Calculated properties

Slack's formula on r2SCAN's elastic constants predicts that DyWB<sub>4</sub> (space group Pbam) has a lattice thermal conductivity at room temperature from the Slack model of 45.9 W/(m K). Slack's formula on r2SCAN+rVV10's elastic constants predicts that Ge<sub>2</sub>TeSe (space group R3m) has a lattice thermal conductivity at room temperature from the Slack model of 4.3 W/(m K). In experiments on Ge2TeSe (alloy, R3m), the thermal conductivity is 1 W/(m K) (300 K, less the electrons' part). Slack's formula on r2SCAN's elastic constants predicts that CsNbMoN<sub>4</sub> (space group P6<sub>3</sub>) has a lattice thermal conductivity at room temperature from the Slack model of 4.4 W/(m K). Slack's formula on r2SCAN's elastic constants predicts that CuAlSnS<sub>4</sub> (space group Imma) has a lattice thermal conductivity at room temperature from the Slack model of 5.3 W/(m K).